We ran r2SCAN meta-GGA on the (001) surface of YCuS2 (P212121) (ending in S over YCu) and found that its isotropic surface stress f (tensile positive) is 0.9 N/m.
We ran r2SCAN+rVV10 with HSE06 band edges on I41/amd TaBO4(100) on P63/mmc YCuO2(11-20) and found that its valence band offset ΔE_v (positive if lower in the substrate) is -2.50 eV and its conduction band offset ΔE_c (positive if lower in the substrate) is -1.13 eV.
When LuAsO4 (P4/nbm) is calculated with HSE06 hybrid DFT, the V/N is 11.2 Å^3/atom. Experimentally, LuAsO4 (I41/amd) has a volume of 12.53 Å³/atom (diffraction).
We ran SevenNet-0 (machine-learned potential) on tetragonal Hg1 Te5 Zn4 (I-4m2, #119) (at 6 GPa) (remark: without LO-TO splitting) and found that its maximum zone-center phonon frequency (no LO-TO splitting) is 197 cm-1.